Simulation summary

We ran HSE06 on SrScAu2Ga2 in P-3m1 and found that its volume is 21.9 A^3/atom.

When Sc4Hf8Ta4C15 in R-3m is calculated with r2SCAN, the volume is 12.5 A^3/atom.

When C18H10Cl2O2S2 in P-1, #2 (-2.4% strain applied along the [100] axis) is calculated with HSE06+D3(BJ), the volume is 11.0 A^3/atom. Measurements on unstrained C18H10Cl2O2S2 (P-1) find a volume of 11.20 Å³/atom (130 K, diffraction).

We ran r2SCAN on La4AlSnO in Cmcm and found that its volume is 29.5 A^3/atom.